Calculated properties

Calculations on Bi$_{3}$Ga$_{4}$S$_{4}$ [P312, trigonal] with hybrid DFT (HSE06) yield a calculated E$_{g}$ of 0.2 eV.
Calculations on a (11$\bar{2}$0) slab of discandium carbide [P$\bar{3}$m1, trigonal] (6.6 Å slab) with HSEsol yield a calculated E$_{g}$ of 0.0 eV.
Calculations on C$_{4}$H$_{6}$Cl$_{4}$Cu$_{4}$N$_{4}$ [P2$_{1}$/c, monoclinic] with hybrid DFT (HSE06) yield a calculated E$_{g}$ of 1.2 eV.
Experiment gives ZrTiO4 (alloy, Pbcn) a band gap of 3.65 eV (diffuse reflectance at room temperature). Calculations on zirconium titanate [Cmmm, orthorhombic] with hybrid DFT (HSE06) yield a calculated E$_{g}$ of 3.7 eV.